Simulation summary

We ran PET-OMAD-S (machine-learned potential) on NaSrP in P-62m, No. 189 and found that its min. optical phonon freq. at Γ (imag. as negative) is 89.17 cm⁻¹, its average linear thermal expansion coefficient at 300 K is 18.87 ppm/K, its basal-plane linear expansion coefficient α_⊥ at 300 K is 15.89 ppm/K, its α_c at 300 K is 24.82 ppm/K, its mode-averaged Grüneisen parameter at T = 300 K is 1.353 and its isobaric heat capacity at 300 K is 72.69 J/(mol K). When AlB₃P₃As in Pm, No. 6 is calculated with PET-OMAD-S (machine-learned potential), the min. optical phonon freq. at Γ (imag. as negative) is 93.54 cm⁻¹, the average linear thermal expansion coefficient at 300 K is 3.364 ppm/K, the mode-averaged Grüneisen parameter at T = 300 K is 0.606, the isobaric heat capacity at 300 K is 140.72 J/(mol K) and the entropy at 298.15 K is 119.76 J/(mol K). We ran PET-OMAD-S (machine-learned potential) on PdAl₂ in Fm-3m, No. 225 and found that its min. optical phonon freq. at Γ (imag. as negative) is 244.7 cm⁻¹, its average linear thermal expansion coefficient at 300 K is 6.302 ppm/K, its mode-averaged Grüneisen parameter at T = 300 K is 1.040, its isobaric heat capacity at 300 K is 68.55 J/(mol K) and its entropy at 298.15 K is 83.13 J/(mol K). When ordered Sc₀.₆Al₀.₄N in I4/mmm, No. 139 is calculated with PET-OMAD-S (machine-learned potential), the min. optical phonon freq. at Γ (imag. as negative) is 142.8 cm⁻¹, the average linear thermal expansion coefficient at 300 K is 11.57 ppm/K, the mode-averaged Grüneisen parameter at T = 300 K is 2.404, the isobaric heat capacity at 300 K is 38.24 J/(mol K) and the entropy at 298.15 K is 32.36 J/(mol K). We ran DFT-r2SCAN on ordered RuGa₀.₅Al₀.₅ in P4/mmm, No. 123 and found that its min. optical phonon freq. at Γ (imag. as negative) is 147.2 cm⁻¹, its average linear thermal expansion coefficient at 300 K is 8.624 ppm/K, its mode-averaged Grüneisen parameter at T = 300 K is 2.017, its isobaric heat capacity at 300 K is 47.40 J/(mol K) and its entropy at 298.15 K is 57.16 J/(mol K). We ran DFT-PBEsol on NiNbAl₂ in P4/mmm, No. 123 and found that its min. optical phonon freq. at Γ (imag. as negative) is 133.8 cm⁻¹, its average linear thermal expansion coefficient at 300 K is 10.36 ppm/K, its mode-averaged Grüneisen parameter at T = 300 K is 1.864, its isobaric heat capacity at 300 K is 92.48 J/(mol K) and its entropy at 298.15 K is 108.08 J/(mol K). We ran DFT-PBEsol on TiTaW₂ in F-43m, No. 216 and found that its min. optical phonon freq. at Γ (imag. as negative) is 148.4 cm⁻¹, its average linear thermal expansion coefficient at 300 K is 6.055 ppm/K, its mode-averaged Grüneisen parameter at T = 300 K is 1.709, its isobaric heat capacity at 300 K is 98.28 J/(mol K) and its entropy at 298.15 K is 137.20 J/(mol K). We ran DFT-r2SCAN on ordered In₀.₇₅Ga₀.₂₅Sb in I-42m, No. 121 and found that its min. optical phonon freq. at Γ (imag. as negative) is 43.98 cm⁻¹, its average linear thermal expansion coefficient at 300 K is 5.752 ppm/K, its mode-averaged Grüneisen parameter at T = 300 K is 0.662, its isobaric heat capacity at 300 K is 48.32 J/(mol K) and its entropy at 298.15 K is 84.80 J/(mol K). We ran DFT-r2SCAN on V₃W₅ in Im-3m, No. 229 and found that its min. optical phonon freq. at Γ (imag. as negative) is 148.3 cm⁻¹, its average linear thermal expansion coefficient at 300 K is 5.315 ppm/K, its mode-averaged Grüneisen parameter at T = 300 K is 1.681, its isobaric heat capacity at 300 K is 188.48 J/(mol K) and its entropy at 298.15 K is 233.68 J/(mol K). When Ca2SeTe in P-6m2 is calculated with DFT-PBEsol, the min. optical phonon freq. at Γ (imag. as negative) is 65.95 cm⁻¹, the average linear thermal expansion coefficient at 300 K is 11.20 ppm/K, the basal-plane linear expansion coefficient α_⊥ at 300 K is 9.300 ppm/K, the α_c at 300 K is 14.99 ppm/K, the mode-averaged Grüneisen parameter at T = 300 K is 1.015 and the isobaric heat capacity at 300 K is 96.84 J/(mol K). When ScPdSn in F-43m, No. 216 is calculated with DFT-r2SCAN, the min. optical phonon freq. at Γ (imag. as negative) is 149.2 cm⁻¹, the average linear thermal expansion coefficient at 300 K is 10.28 ppm/K, the mode-averaged Grüneisen parameter at T = 300 K is 1.694, the isobaric heat capacity at 300 K is 74.49 J/(mol K) and the entropy at 298.15 K is 110.88 J/(mol K). When ordered Mg₂Ge₀.₅Sn₀.₅ in R-3m, No. 166 is calculated with DFT-r2SCAN, the min. optical phonon freq. at Γ (imag. as negative) is 75.11 cm⁻¹, the average linear thermal expansion coefficient at 300 K is 15.11 ppm/K, the basal-plane linear expansion coefficient α_⊥ at 300 K is 15.53 ppm/K, the α_c at 300 K is 14.28 ppm/K, the mode-averaged Grüneisen parameter at T = 300 K is 1.403 and the isobaric heat capacity at 300 K is 71.19 J/(mol K). When MgZrIrAl in F-43m, No. 216 is calculated with PET-OMAD-S (machine-learned potential), the min. optical phonon freq. at Γ (imag. as negative) is 137.6 cm⁻¹, the average linear thermal expansion coefficient at 300 K is 9.968 ppm/K, the mode-averaged Grüneisen parameter at T = 300 K is 1.813, the isobaric heat capacity at 300 K is 92.48 J/(mol K) and the entropy at 298.15 K is 121.80 J/(mol K). When AuCu in P-6m2, No. 187 is calculated with DFT-PBEsol, the min. optical phonon freq. at Γ (imag. as negative) is 96.78 cm⁻¹, the average linear thermal expansion coefficient at 300 K is 15.23 ppm/K, the basal-plane linear expansion coefficient α_⊥ at 300 K is 17.75 ppm/K, the α_c at 300 K is 10.18 ppm/K, the mode-averaged Grüneisen parameter at T = 300 K is 2.767 and the isobaric heat capacity at 300 K is 50.62 J/(mol K). Experiment gives AuCu (phase not stated) a heat capacity of 11.9 cal/(mol K) (298.15 K). Experiment gives AuCu (ordered, face-centred tetragonal, P4/mmm) a linear thermal expansion coefficient of 13.3 10⁻⁶/K (293 K). When SiSSe in I2₁2₁2₁, No. 24 is calculated with DFT-r2SCAN, the min. optical phonon freq. at Γ (imag. as negative) is 72.88 cm⁻¹, the average linear thermal expansion coefficient at 300 K is 10.07 ppm/K, the mode-averaged Grüneisen parameter at T = 300 K is 0.539, the isobaric heat capacity at 300 K is 64.02 J/(mol K) and the entropy at 298.15 K is 82.02 J/(mol K). When WRh₂Al in P4/mmm, No. 123 is calculated with DFT-PBEsol, the min. optical phonon freq. at Γ (imag. as negative) is 144.3 cm⁻¹, the average linear thermal expansion coefficient at 300 K is 7.336 ppm/K, the mode-averaged Grüneisen parameter at T = 300 K is 2.082, the isobaric heat capacity at 300 K is 93.36 J/(mol K) and the entropy at 298.15 K is 114.56 J/(mol K). We ran PET-OMAD-S (machine-learned potential) on CuTlSe₂ in P-4m2, No. 115 and found that its min. optical phonon freq. at Γ (imag. as negative) is 47.21 cm⁻¹, its average linear thermal expansion coefficient at 300 K is 7.868 ppm/K, its mode-averaged Grüneisen parameter at T = 300 K is 0.825, its isobaric heat capacity at 300 K is 96.88 J/(mol K) and its entropy at 298.15 K is 170.76 J/(mol K). Measurements on CuTlSe2 (I-42d) find a standard entropy of 180 J/(mol K) (at 298 K, by electromotive force measurements). When MgGa₂Se₄ in P-42m, No. 111 is calculated with PET-OMAD-S (machine-learned potential), the min. optical phonon freq. at Γ (imag. as negative) is 73.20 cm⁻¹, the average linear thermal expansion coefficient at 300 K is 9.209 ppm/K, the mode-averaged Grüneisen parameter at T = 300 K is 0.690, the isobaric heat capacity at 300 K is 164.85 J/(mol K) and the entropy at 298.15 K is 251.86 J/(mol K). When AgGaSeTe in I2₁2₁2₁, No. 24 is calculated with DFT-r2SCAN, the min. optical phonon freq. at Γ (imag. as negative) is 22.74 cm⁻¹, the average linear thermal expansion coefficient at 300 K is 7.406 ppm/K, the mode-averaged Grüneisen parameter at T = 300 K is 0.774, the isobaric heat capacity at 300 K is 96.52 J/(mol K) and the entropy at 298.15 K is 173.00 J/(mol K). When TaW₂N₃ in R32, No. 155 is calculated with PET-OMAD-S (machine-learned potential), the min. optical phonon freq. at Γ (imag. as negative) is 158.6 cm⁻¹, the average linear thermal expansion coefficient at 300 K is 6.169 ppm/K, the basal-plane linear expansion coefficient α_⊥ at 300 K is 8.783 ppm/K, the α_c at 300 K is 0.942 ppm/K, the mode-averaged Grüneisen parameter at T = 300 K is 1.999 and the isobaric heat capacity at 300 K is 121.38 J/(mol K). We ran PET-OMAD-S (machine-learned potential) on SnSi₅C₆ in C222, No. 21 and found that its min. optical phonon freq. at Γ (imag. as negative) is 186.0 cm⁻¹, its average linear thermal expansion coefficient at 300 K is 2.603 ppm/K, its mode-averaged Grüneisen parameter at T = 300 K is 0.713, its isobaric heat capacity at 300 K is 176.0 J/(mol K) and its entropy at 298.15 K is 126.4 J/(mol K). We ran DFT-r2SCAN on Al3BP2As2 in Pmm2 and found that its min. optical phonon freq. at Γ (imag. as negative) is 86.04 cm⁻¹, its average linear thermal expansion coefficient at 300 K is 4.284 ppm/K, its mode-averaged Grüneisen parameter at T = 300 K is 0.676, its isobaric heat capacity at 300 K is 164.40 J/(mol K) and its entropy at 298.15 K is 171.84 J/(mol K). We ran DFT-r2SCAN on AuPd₂ in Immm, No. 71 and found that its min. optical phonon freq. at Γ (imag. as negative) is 97.86 cm⁻¹, its average linear thermal expansion coefficient at 300 K is 12.54 ppm/K, its mode-averaged Grüneisen parameter at T = 300 K is 2.508, its isobaric heat capacity at 300 K is 76.86 J/(mol K) and its entropy at 298.15 K is 121.35 J/(mol K). We ran DFT-r2SCAN on PtCu₂Al in P4/mmm, No. 123 and found that its min. optical phonon freq. at Γ (imag. as negative) is 126.5 cm⁻¹, its average linear thermal expansion coefficient at 300 K is 12.16 ppm/K, its mode-averaged Grüneisen parameter at T = 300 K is 2.201, its isobaric heat capacity at 300 K is 96.56 J/(mol K) and its entropy at 298.15 K is 131.56 J/(mol K). We ran PET-OMAD-S (machine-learned potential) on MgAu2Al in P4/mmm and found that its min. optical phonon freq. at Γ (imag. as negative) is 43.68 cm⁻¹, its average linear thermal expansion coefficient at 300 K is 22.80 ppm/K, its mode-averaged Grüneisen parameter at T = 300 K is 2.996, its isobaric heat capacity at 300 K is 100.56 J/(mol K) and its entropy at 298.15 K is 169.80 J/(mol K). When Ti₄CN₃ in Pmmm, No. 47 is calculated with DFT-r2SCAN, the min. optical phonon freq. at Γ (imag. as negative) is 169.7 cm⁻¹, the average linear thermal expansion coefficient at 300 K is 6.533 ppm/K, the mode-averaged Grüneisen parameter at T = 300 K is 1.802, the isobaric heat capacity at 300 K is 146.96 J/(mol K) and the entropy at 298.15 K is 114.00 J/(mol K). When CO₂ in P4₃2₁2, No. 96 is calculated with DFT-PBEsol, the min. optical phonon freq. at Γ (imag. as negative) is 159.3 cm⁻¹, the average linear thermal expansion coefficient at 300 K is 5.809 ppm/K, the mode-averaged Grüneisen parameter at T = 300 K is 0.887, the isobaric heat capacity at 300 K is 35.16 J/(mol K) and the entropy at 298.15 K is 23.649 J/(mol K). We ran PET-OMAD-S (machine-learned potential) on Zr2S in P-3m1 and found that its min. optical phonon freq. at Γ (imag. as negative) is 140.6 cm⁻¹, its average linear thermal expansion coefficient at 300 K is 7.970 ppm/K, its basal-plane linear expansion coefficient α_⊥ at 300 K is 3.942 ppm/K, its α_c at 300 K is 16.02 ppm/K, its mode-averaged Grüneisen parameter at T = 300 K is 1.446 and its isobaric heat capacity at 300 K is 68.40 J/(mol K). We ran PET-OMAD-S (machine-learned potential) on ordered Ge₀.₂₅Si₀.₇₅O₂ in Cmmm, No. 65 and found that its min. optical phonon freq. at Γ (imag. as negative) is 185.1 cm⁻¹, its average linear thermal expansion coefficient at 300 K is 4.568 ppm/K, its mode-averaged Grüneisen parameter at T = 300 K is 1.187, its isobaric heat capacity at 300 K is 45.27 J/(mol K) and its entropy at 298.15 K is 29.094 J/(mol K). When WMoRhPt in Pmmm is calculated with DFT-PBEsol, the min. optical phonon freq. at Γ (imag. as negative) is 113.0 cm⁻¹, the average linear thermal expansion coefficient at 300 K is 6.901 ppm/K, the mode-averaged Grüneisen parameter at T = 300 K is 2.381, the isobaric heat capacity at 300 K is 98.16 J/(mol K) and the entropy at 298.15 K is 136.12 J/(mol K). When AlB4P4Sb in Imm2 is calculated with PET-OMAD-S (machine-learned potential), the min. optical phonon freq. at Γ (imag. as negative) is 103.9 cm⁻¹, the average linear thermal expansion coefficient at 300 K is 1.420 ppm/K, the mode-averaged Grüneisen parameter at T = 300 K is 0.270, the isobaric heat capacity at 300 K is 174.1 J/(mol K) and the entropy at 298.15 K is 162.8 J/(mol K). When Mg₂NiCu in Fm-3m, No. 225 is calculated with PET-OMAD-S (machine-learned potential), the min. optical phonon freq. at Γ (imag. as negative) is 112.0 cm⁻¹, the average linear thermal expansion coefficient at 300 K is 19.93 ppm/K, the mode-averaged Grüneisen parameter at T = 300 K is 1.862, the isobaric heat capacity at 300 K is 95.12 J/(mol K) and the entropy at 298.15 K is 126.88 J/(mol K).